Reported measurements

As measured, CeAl5Pt3 (Pnma, Z = 4, 291 K, diffraction) is found to have a unit cell volume of 622.5 Å³. PbTiO3 (tetragonal perovskite, P4mm, Z = 1, 298 K) was studied experimentally, and its unit cell volume equals 62.9 Å³. As measured, BaHo2O4 (orthorhombic Pnam, Pnma, 28 atoms per cell, 0.2 K, Pnam setting, neutron powder diffraction) is found to have a unit cell volume of 432.7 Å³. EuO (fcc monoxide, Fm-3m, Z = 4) was studied experimentally, and its unit cell volume equals 136 Å³. La3TiBi5 (P63/mcm, 18 atoms per cell, 293 K, diffraction) was studied experimentally, and its unit cell volume equals 526.6 Å³. As measured, MgU2Cr2O23 (Cmcm, 112 atoms per cell, 296 K, diffraction) is found to have a unit cell volume of 2262 Å³. As measured, UB2Ru3 (P-3, 48 atoms per cell, diffraction) is found to have a unit cell volume of 616.7 Å³. As measured, C14H12NO2S2 (P-1, Z = 2, 296 K, diffraction) is found to have a unit cell volume of 668.2 Å³. BaPdNd2O5 (P4/mbm, Z = 2) was studied experimentally, and its unit cell volume equals 267.9 Å³. As measured, DyGaO3 (Pnma, 20 atoms per cell, single crystal, 293 K, single-crystal X-ray diffraction) is found to have a unit cell volume of 220 Å³. As measured, NaInSe2 (R-3m, hexagonal axes, 12 atoms per cell, powder, X-ray diffraction) is found to have a unit cell volume of 285.4 Å³. As measured, C17H17N3O4 (P1, Z = 1, 100 K, diffraction) is found to have a unit cell volume of 372.8 Å³.